Crystal & Space group & System & Functional & Result & expt. \\
\hline
SrNiSeO6 & P312 & - & r2SCAN & lowest zone-center optical phonon frequency (negative if imaginary) 126.7 cm^-1; ε$_∞$ (isotropic average) 5.026; static refractive index n(0) averaged over directions 2.242 & - \\
K$_3$Ag$_3$As$_2$ & #166 & - & HSE06 with spin–orbit coupling & undoped conductivity σ along lattice vector a divided by scattering time τ at 900 K 0.00056 ×10¹⁸ per Ω m s; c-axis electrical conductivity per relaxation time σ/τ of the undoped material at 900 K 0.00014 ×10¹⁸ per Ω m s & - \\
KH & Cmcm & - & r2SCAN & heat of formation -0.24 eV per atom & KH (Fm-3m): formation enthalpy -57.7 kJ/mol (powder, tabulated standard enthalpy of formation) \\
SiBr$_4$ (tetrabromosilane) & #60 & - & r2SCAN & density 3.12 g/cm3; energy relative to competing phases -118 meV/atom; cohesive energy 2.91 eV per atom & SiBr4 (phase not stated): density 3.292 g/cm³ (202 K) \\
BaIn2Ga2 & I4/mmm & at 4 GPa & HSEsol+SOC & density of electronic states g(E) within roughly 0.2 eV on either side of the Fermi level 0.175 states/eV per atom & - \\
TlPb$_2$NpO$_8$ & #65 & - & r2SCAN & orbital-resolved DOS at E$_F$ for O 2p (eV⁻¹ per O atom) 0.067 & - \\
InSbS$_4$ & #82 & - & HSE06+BSE & binding energy E$_b$ of the lowest-energy direct exciton 0.461 eV; energy of the first bright exciton 2.493 eV & - \\
RbMgP$_3$O$_6$ & #146 & - & PBEsol & hole eff. mass (directional harmonic avg.) 1.766 m_0; G$_H$ 21.79 GPa; aggregate Young's modulus Y (VRH) 53.17 GPa; stiffness matrix element C11 45.35 GPa; stiffness matrix element C12 12.86 GPa & - \\
CaFe2O4-type strontium yttrium oxide & - & holes & r2SCAN with spin–orbit coupling & Seebeck coefficient S at T = 300 K and doping concentration 1e+18 cm⁻³ 643 μV/K; Seebeck coefficient S at T = 300 K and doping concentration 1e+19 cm⁻³ 446 μV/K; Seebeck coefficient S at T = 300 K and doping concentration 1e+20 cm⁻³ 256 μV/K; Seebeck coefficient S at T = 300 K and doping concentration 1e+21 cm⁻³ 106 μV/K & - \\
B1 MgO (100)/hexagonal SrAgP (10$\bar{1}$4) junction, coincidence cell 2 & - & - & r2SCAN+rVV10 with HSE06 band edges & VBO (MgO relative to SrAgP) -4.06 eV; CBO (MgO relative to SrAgP) 1.69 eV & - \\
Ba$_2$CuGa$_3$ & #25 & - & r2SCAN & m(Cu) 0.04 Bohr magnetons & - \\
RbBi$_2$CuBr$_8$ & #2 & - & r2SCAN+rVV10 & calculated bandgap energy 1.37 eV & - \\